Computed values

r2SCAN meta-GGA predicts that LaY(PO4)2 in P-3m1 has an in-plane (ab) electron effective mass of 7.3 m0 and a conduction-band effective mass along c of 4.2 m0.

r²SCAN with HSE06 band edges predicts that the Li_i defect in anatase (titania) has a donor ionization energy (+/0) of 0.00 eV.

PET-OMAD-S (machine-learned potential) gives NaZn2AlSe4 in Ama2 a formation energy from the elements of -0.73 eV per atom.

r2SCAN meta-GGA gives MgHfZn11 in C2/m a Hf quadrupolar coupling magnitude of 365 MHz and a highest nuclear quadrupole resonance frequency of hafnium of 71.2 MHz.

r2SCAN meta-GGA predicts that SrScO(AsO4) in C2/c has an energy above the convex hull of 30 meV/atom, an atomization energy per atom of 5.62 eV per atom and a ρ_calc of 4.34 g/cm3.

HSE06 with spin–orbit coupling predicts that electrons in CaIr2P2 in P3_221 has a Seebeck coefficient at 600 K and a carrier concentration of 1e+18 cm⁻³ of -308 μV/K, a Seebeck coefficient at 600 K and a carrier concentration of 1e+19 cm⁻³ of -480 μV/K, a Seebeck coefficient at 600 K and a carrier concentration of 1e+20 cm⁻³ of -298 μV/K and a Seebeck coefficient at 600 K and a carrier concentration of 1e+21 cm⁻³ of -126 μV/K.

r2SCAN meta-GGA predicts that Cu3Au4Ga in Pmma has an average volume per atom of 14.9 Å^3/atom.

PBEsol+DMFT predicts that Co2Pt2Ni3 in R-3m (under uniaxial strain of -2.4% in the [1-100] direction) has a maximum long-time d-shell magnetic moment in the paramagnetic phase of 1.410 μ_B, an instantaneous d-shell moment (maximum over sites) of 1.835 μ_B and a mass enhancement factor of 3.099.

DFT (PBEsol) gives KNa2BiO4 in I-42m an elastic stiffness c13 of 25.65 GPa, an elastic stiffness c33 of 30.18 GPa, an elastic stiffness c44 of 14.73 GPa, a Poisson's ratio νH in the Hill approximation of 0.331, a polycrystalline longitudinal sound velocity of 3.467 km s⁻¹ and a vt (polycrystal) of 1.744 km s⁻¹.

r²SCAN+rVV10 gives Co7Au in Fm-3m a DOS within ~0.2 eV of EF of 0.969 states/eV per atom, an electron spin polarization in an energy window around EF of -72.84 % and a maximum local spin moment of 1.962 μ_B.

r²SCAN with HSE06 band edges predicts that the Cl_Se defect in PtGeSe in Pca2_1 (optimal growth conditions for forming the defect) (remark: further charges may be stable) has a defect formation enthalpy with the Fermi energy at midgap of 0.36 eV.

HSE06 hybrid DFT gives the (010) surface of AgZnPS4 in Pna21 (ending in ZnS over S, from the bulk band edges) a surface electron affinity of 3.42 eV.

r²SCAN+rVV10 predicts that C8H8Br2CoN4 in I4_122 has a mean onsite force constant of the cobalt atoms of 129 N/m, a mean onsite force constant of the carbon atoms of 832 N/m, a mean onsite force constant of the nitrogen atoms of 627 N/m, a mean onsite force constant of the hydrogen atoms of 234 N/m and a mean onsite force constant of the bromine atoms of 51 N/m.

r²SCAN with spin–orbit coupling predicts that pentafluorophenylsilver in Cmcm has a r2SCAN band gap with spin-orbit coupling of 3.15 eV.

DFT-LDA predicts that BaAu in Pnma has an average volume per atom of 30.7 Å^3/atom. As measured, it has a volume of 32.83 Å³/atom (diffraction).

PET-OMat, Reuss's bound at 300 K, on a structure that the potential relaxed and DFT didn't gives delafossite palladium cobaltate in R-3m a bulk modulus of 162 GPa. In experiments on it, the bulk modulus is 224 GPa (3-layer polytype, powder, high-pressure XRD to 10 GPa).

r2SCAN meta-GGA predicts that orthorhombic Nd2TiO5 has an electric field gradient (EFG) Vzz at titanium nuclei of -5.17 ×10²¹ V/m², a quadrupole asymmetry parameter for titanium of 0.24, a Ti quadrupolar coupling magnitude of 30.9 MHz and a highest nuclear quadrupole resonance frequency of titanium of 6.58 MHz.

r2SCAN meta-GGA gives Ti5Ta2Co2Zn in P4/mbm a R(450 nm) of 53 %, a R(550 nm) of 54 %, a R(633 nm) of 57 % and a R(650 nm) of 57 %.

r2SCAN meta-GGA predicts that TaZn3Ga3 in R-3m has a 11 component of the elastic stiffness tensor in Voigt notation of 229 GPa, a 12 component of the elastic stiffness tensor in Voigt notation of 68.9 GPa, a 13 component of the elastic stiffness tensor in Voigt notation of 50.9 GPa, a 33 component of the elastic stiffness tensor in Voigt notation of 199 GPa, a 44 component of the elastic stiffness tensor in Voigt notation of 54.0 GPa and a 14 component of the elastic stiffness tensor in Voigt notation of 12.5 GPa.

HSE06 hybrid DFT predicts that Mg5In2Sn4 in P2/m has a theoretical electronic band gap of 0.00 eV.

r2SCAN meta-GGA gives spinel cadmium chromium selenide an elastic stiffness c33 of 97.4 GPa, an elastic stiffness c44 of 37.5 GPa and an elastic stiffness c66 of 37.5 GPa.

r2SCAN meta-GGA gives half-Heusler ZrIrSb a maximum polar-mode LO frequency ωLO of 225 cm^-1.

r²SCAN+rVV10 predicts that H2ICl2 in C2/c has a formation energy from the elements of -0.46 eV per atom.

r2SCAN meta-GGA predicts that Nb4GaB2P in P-6m2 has a NN Nb–B separation of 2.25 Å, a NN Nb–P separation of 2.55 Å and a NN Nb–Ga separation of 2.82 Å.

r²SCAN+DMFT at 600 K with a fixed double counting, paramagnetic gives Mg2Ti in P-3m1 (double counting: fixed, bands: r2scan, kelvin: 600) a DMFT gap in the paramagnetic phase of 0.0 eV, a m*/m_band (DMFT) of 1.27, a largest PM-state long-lived site magnetic moment along one axis calculated with DMFT of 0.36 μ_B and a maximum DMFT instantaneous local moment √⟨m_z²⟩ of 1.74 μ_B.

r2SCAN meta-GGA predicts that NbVFe in Imma (remark: without LO-TO splitting) has a highest optical phonon frequency at Γ of 388 cm^-1.

r2SCAN meta-GGA gives MgCdSi in Pnma a formation energy from the elements of 0.06 eV per atom.

r²SCAN+rVV10 shifted to the HSE06 gap gives C10H10F6O in P-1 an absorption threshold for vertical transitions at α = 1 μm⁻¹ of 5.53 eV, a theoretical absorption threshold measured from the band-gap energy of 0.11 eV, an absorption threshold for vertical transitions at α = 10 μm⁻¹ of 6.02 eV, a direct optical absorption coefficient α at λ = 589 nm of 0.00 per μm and an ideal solar cell efficiency for a 0.5 μm thick absorber with direct absorption only of 0.0 %.

r2SCAN meta-GGA gives SrNi2Si2N in I4/mmm a 11 component of the elastic stiffness tensor in Voigt notation of 176 GPa, a 12 component of the elastic stiffness tensor in Voigt notation of 88.1 GPa, a 13 component of the elastic stiffness tensor in Voigt notation of 108 GPa, a 33 component of the elastic stiffness tensor in Voigt notation of 297 GPa, a 44 component of the elastic stiffness tensor in Voigt notation of 68.8 GPa and a 66 component of the elastic stiffness tensor in Voigt notation of 63.1 GPa.

r²SCAN+rVV10 and r²SCAN gives tellurium disulfide in C2 a band center of the strongest IR absorption of 164 cm^-1, an infrared intensity IIR of the strongest IR-active phonon of 150 km/mol, a ΣI_IR of 279 km/mol and a maximum polar-mode LO frequency ωLO of 413 cm^-1.

r²SCAN+rVV10 predicts that Pt2CrS6 in C2/m has a μ0M of 0.17 T and an electron spin polarisation at εF of 35 %.

r2SCAN meta-GGA predicts that Yb4Mn2Sn5 in C2/m has an abs(m_spin) on Mn (SOC) of 4.03 μ_B.